- A15 Cr$_3$Ge, Mn substituting for Ge (Mn$_{Ge}$), 1 in 8: r²SCAN lattice constant a 4.546 Å, mean distance from the doped site to its 12 nearest neighbours 2.531 Å, change in volume per atom -0.036 %
- trigonal Mg$_3$In$_{28}$CrN$_{32}$(10$\bar{1}$0) (P3m1), no spin: r²SCAN surface energy 1.3 J/m²
- Fe5Co (P-3m1), (10-10) surface, ending in 2 Fe over FeCo: r²SCAN tensile surface stress averaged over directions 2.3 N/m
- cubic LaB$_6$ (Pm$\bar{3}$m): r²SCAN superconducting temperature at other mu star (0.10) 0.00 K, superconducting temperature at other mu star (0.16) 0.00 K
- tetragonal Ta$_2$MnPd$_9$ (P4/mmm): r²SCAN calculated band gap 0.0 eV
- triclinic SrIn(BF$_4$)F$_2$ (P1): r2SCAN+rVV10 energy above hull 127 meV/atom, cohesive energy 4.97 eV/atom, density 3.60 g/cm³
- orthorhombic Zn$_5$Ga$_2$Al$_2$ (Imma): r²SCAN field gradient Vzz (Al) 1.10 ×10²¹ V/m², field gradient's asymmetry (Al) 0.39, quadrupole coupling size (Al) 3.91 MHz, highest NQR line (Al) 1.14 MHz
- KGeAs (R3m): RPA@r2SCAN formation energy -0.4 eV per atom
- SiO2 (I-42d): r²SCAN field gradient Vzz (Si) -0.058 ×10²¹ V/m², field gradient's asymmetry (Si) 0.00, field gradient Vzz (O) 9.10 ×10²¹ V/m², field gradient's asymmetry (O) 0.17, quadrupole coupling size (O) 5.63 MHz, highest NQR line (O) 1.68 MHz [experiment: SiO2 (P41212): field gradient asymmetry 0.125 (for O), quadrupole coupling 5.3 MHz (for O, for ¹⁷O)]
- triclinic SrLaTa$_2$O$_3$N$_3$ (P1): r²SCAN electrons per atom (filled shells, O 2p) 5.0, band centre from the valence band top (filled shells, O 2p) -4.20 eV, electrons per atom (filled shells, N 2p) 4.2, band centre from the valence band top (filled shells, N 2p) -2.28 eV
- orthorhombic HgCdAs$_4$ (C222$_1$): r2SCAN+rVV10 density 6.78 g/cm³, energy above competing phases 20 meV/atom, cohesive energy 2.43 eV/atom
- cubic CrCu$_7$ (Fm$\bar{3}$m): r²SCAN states at the Fermi level 0.33 per eV per atom
- cubic YPdAs (F$\bar{4}$3m): rSCAN volume 21 Å³ per atom
- hexagonal In$_2$S$_3$ (P6$_1$), at 600 K: r2SCAN+rVV10 median free path (heat carriers) 33 nm, median speed (heat carriers) 1.7 km/s, median lifetime (heat carriers) 18 ps
- Ge2Sn2TeSSe2 (Cm): HSE06 calculated band gap 0.9 eV
- A-La$_2$O$_3$, H–Ge complex (H$_{i}$–Ge$_{La}$): r²SCAN binding energy (positive if they attract) (Ge_La(+1) + H_i(+1) → Ge_La–H_i(+2)) 0.74 eV
- monoclinic Sr$_2$Ca$_3$Ag$_2$(100) (C2/m), outermost layer Ca, subsurface Ca and SrAg: r²SCAN work function 2.8 eV
- triclinic KAs$_2$Se$_4$ (P$\bar{1}$): r2SCAN+rVV10 shifted to the HSE06 gap refractive index at long wavelengths 3.10, electronic permittivity 9.64, refractive index at 589 nm 3.91, birefringence at long wavelengths 0.740, birefringence at 589 nm 1.578, onset of direct absorption at 1 per μm 2.16 eV
- 2H-MoS2 (P63/mmc), Nb on Mo's site next to P on S's site: HSE06 binding energy (positive if they attract) (Fermi level at mid-gap) -0.74 eV, binding energy (positive if they attract) (Fermi level at the conduction band's bottom) -0.74 eV
- trigonal Ba$_3$ZrNb$_2$O$_9$ (P$\bar{3}$m1): r²SCAN nearest neighbours (Nb–O) 2.04 Å, nearest neighbours (Zr–O) 2.11 Å, nearest neighbours (Ba–O) 2.91 Å
- Cu$_3$Au(111)/ZnO(10$\bar{1}$0) interface: r2SCAN+rVV10 (remark: this method failed a lab check: a work of adhesion's change between two substrates) work of separation 1.49 J/m², work of adhesion (at most twice the metal's surface energy) 1.49 J/m², contact angle 95 degrees
- tetragonal ThCl$_4$ (I4$_1$/a), at 300 K: r2SCAN+rVV10 lattice thermal conductivity within one 100 nm grain (a) 0.98 W/(m K), lattice thermal conductivity within one 100 nm grain (b) 0.98 W/(m K), lattice thermal conductivity within one 100 nm grain (c) 1.9 W/(m K)
- orthorhombic Ag$_2$ZnSnS$_2$Te$_2$ (Fmm2): LDA lowest optical phonon at the zone centre (negative if imaginary) 31.03 cm⁻¹
- monazite-type CaSeO$_4$, at 300 K: r²SCAN median free path (heat carriers) 5.6 nm, median speed (heat carriers) 2.5 km/s, median lifetime (heat carriers) 2.3 ps